Crystal  Symmetry  System  Theory  Remark  Maximum zone-center phonon frequency (no LO-TO splitting) [cm^-1]  expt.
Np  P4/nmm  +3% biaxial strain in the (001) plane, other dimensions held  PBEsol  without LO-TO splitting  128  -
HfCuCd  P4/nmm  -  HSE06  without LO-TO splitting  192  -
BaZnFeF7  P21/c  -  r²SCAN+U  without LO-TO splitting  566  -
TaIr2Co  Ama2  -  PBEsol  without LO-TO splitting  241  -
AlV4S8  F-43m  -  r2SCAN  has imaginary modes; without LO-TO splitting  457  highest zone-centre phonon 443 cm⁻¹ (single crystal, 295 K, infrared reflectivity)
Nb2WSi6  C222  -  PBEsol  without LO-TO splitting  421  -
ordered Hf0.25Zr0.75O2  P-1  -  r2SCAN  without LO-TO splitting  756  -
Ag2ZnSnTe4  I-4  (001) in-plane biaxial strain of +2.25%, no out-of-plane cell relaxation  SOGGA  without LO-TO splitting  169  -
Fe2(SeO3)3  P63/m  -  r²SCAN+U  without LO-TO splitting  914  -
MgTaCu2  Fm-3m  -  BEEF-vdW  without LO-TO splitting  289  -
BaHfN2  P4/nmm  -  r2SCAN  without LO-TO splitting  717  -
HfTaMoO6  P-31c  -  r²SCAN+U  without LO-TO splitting  748  -